Computed values

Crystal & Symmetry & Case & Theory & Remark & Result & observed \\
\hline
wurtzite ZnSe & - & Se$_{i}$ defect & r2SCAN with HSE06 band edges & - & transition level above valence band (+1/0) 0.49 eV; transition level below conduction band (+1/0) 1.96 eV & - \\
Al$_3$Pt$_4$Mn & R-3m & - & r2SCAN meta-GGA & - & interband ε2 (3 eV) 10; interband ε2 (5 eV) 6.7 & - \\
AgKSbBr$_5$ & C2/c & - & r2SCAN+rVV10 & - & electrons per atom (filled shells, K 3p) 6.0; band centre from the valence band top (filled shells, K 3p) -12.81 eV; electrons per atom (filled shells, Ag 4d) 9.9; band centre from the valence band top (filled shells, Ag 4d) -2.19 eV; electrons per atom (filled shells, Sb 5s) 2.0; band centre from the valence band top (filled shells, Sb 5s) -7.78 eV & - \\
ZnPtSr & P-6m2 & - & r2SCAN+SOC & - & volume 24 Å³/atom & - \\
Ni$_4$Si & I4/m & - & r2SCAN meta-GGA & - & bulk modulus 238 GPa & - \\
Mg2NbPt9 & P4/mmm & - & r2SCAN meta-GGA & - & field gradient Vzz (Mg) 0.10 ×10²¹ V/m²; field gradient's asymmetry (Mg) 0.00; quadrupole coupling size (Mg) 0.465 MHz; highest NQR line (Mg) 0.139 MHz; field gradient Vzz (Nb) -0.86 ×10²¹ V/m²; field gradient's asymmetry (Nb) 0.00 & - \\
RbDy2Cl7 & Pnma & - & HSE06 hybrid DFT & 4f levels left out & calculated band gap 5.8 eV & - \\
Eu$_2$SiN$_3$ & Cmce & - & r2SCAN meta-GGA & - & density 7.42 g/cm³ & - \\
Au & R-3m & - & r2SCAN meta-GGA & - & absorption of a small sphere in water (400 to 700 nm) 33 μm²/μm³; absorption of a small sphere in water (700 to 1350 nm) 0.59 μm²/μm³ & - \\
SnInNi$_2$ & Pmmn & - & r2SCAN meta-GGA & - & plasma frequency 6.69 eV; rms Fermi velocity 8.04 ×10⁵ m/s; resistivity times mean free path 9.14 ×10⁻¹⁶ Ω m²; lowest plasma frequency 5.20 eV; highest plasma frequency 7.64 eV; resistivity times mean free path along best axis 7.01 ×10⁻¹⁶ Ω m² & - \\
Hf2Zn2Al & Cmmm & - & r2SCAN meta-GGA & - & width of hyperbolic range 0.00 eV; mean interband ε2 from 800 to 2500 nm 38 & - \\
Ga$_2$GeS & I-42d & - & HSE06 hybrid DFT & - & volume 22 Å³/atom & - \\
MnFe3Co2Rh2 & Pn-3m & - & r2SCAN meta-GGA & - & magnetic moment 2.3 μB/atom & - \\
Ru3CuAl2 & P-3m1 & (11-20) surface, 4.2 Å film & HSE06 hybrid DFT & doubtful: it includes the strain energy of another functional's geometry & surface energy 2.2 J/m2 & - \\
MnSb2O6 & P-31m & (0001) surface & r2SCAN+U & may be polar & surface energy 1.8 J/m2 & - \\
C$_7$H$_6$Cl$_2$N$_4$ & P2$_1$/c & V$_{N}$ defect, site 4e at 0.23 0.74 0.64 & HSE06 hybrid DFT & - & transition level above valence band (+1/0) 0.32 eV; transition level below conduction band (+1/0) 3.33 eV; transition level above valence band (0/-1) 3.29 eV; transition level below conduction band (0/-1) 0.36 eV & - \\
AgSr$_2$F$_6$ & P-1 & - & r2SCAN meta-GGA & - & formation energy -3.2 eV/atom & - \\
LaCaTlBr$_6$ & P-31c & - & r2SCAN+rVV10 & - & electrons per atom (filled shells, Tl 6s) 2.0; band centre from the valence band top (filled shells, Tl 6s) -3.28 eV; electrons per atom (filled shells, Tl 6p) 0.8; electrons per atom (filled shells, La 5d) 1.6; electrons per atom (filled shells, La 4f) 0.2; band centre from the valence band top (filled shells, La 4f) -1.29 eV & - \\
Al$_6$PAs$_4$Sb & P3m1 & - & DFT (PBEsol) & - & bulk modulus 70 GPa & - \\
Al$_2$CuNi$_3$ & P4/mmm & - & r2SCAN+rVV10 & - & volume 11 Å³/atom & - \\
Rh4ZnAl5 & P4/mmm & - & r2SCAN meta-GGA & - & resistivity times mean free path along worst axis 17.1 ×10⁻¹⁶ Ω m² & - \\
CoO$_2$ & C2/m & at 600 K & r2SCAN+U+rVV10 & - & lattice thermal conductivity (a) 97 W/(m K); lattice thermal conductivity (b) 82 W/(m K); lattice thermal conductivity (c) 35 W/(m K) & - \\
Sn$_2$La$_3$Ge$_2$ & Immm & - & r2SCAN meta-GGA & - & volume 29 Å³/atom & - \\
HgI & I4/mmm & - & evGW0@r2SCAN & - & calculated band gap 2.1 eV & band gap 2.37 eV (at 300 K, by optical absorption, on a single crystal) \\